Ir3RuO8 (space group Immm); DFT-PBEsol; formation energy from the elements -0.95 eV atom⁻¹
B2 NiGa; DFT (LDA); formation energy from the elements -0.40 eV atom⁻¹; vs measured: formation enthalpy -89.81 kJ/mol, or -0.4654 eV/atom (powder, 298 K, direct synthesis calorimetry)
Ta2RuB2 (tantalum ruthenium boride) (space group #128); DFT-r2SCAN; formation energy from the elements -0.73 eV atom⁻¹
Cs2NaScH6 (cesium sodium scandium hydride) (space group #225); DFT-r2SCAN; formation energy from the elements -0.39 eV atom⁻¹